Simulation summary

formula; symmetry; system; functional; result; expt.
PrMnTiSn2; I-4m2; -; MACE-MPA-0 (machine-learned potential); energy of formation -0.4 eV/atom; -
GdScO₃; Pnma; absolute temperature 300 K; r²SCAN; "lattice thermal conductivity 4.0 W/(m K); isotopically pure lattice thermal conductivity 4.0 W/(m K); lattice thermal conductivity in 100 nm grains 2.7 W/(m K); lattice thermal diffusivity 1.5 mm²/s; isochoric heat capacity 2.65 MJ/(m³ K); heat capacity weighted anharmonic linewidth percent of frequency 2.9"; thermal conductivity = 3.5 W/(m K) (350 K, 3-omega)
HfPtSn; F4̄3m; -; B3LYP; theoretical band gap 1.7 eV; -
Pb3Bi2S6; C2/m; -; r2SCAN+rVV10; "mean Bader charge (Pb) 1.07 e; mean Bader charge (Bi) 1.34 e; mean Bader charge (S) -0.98 e"; -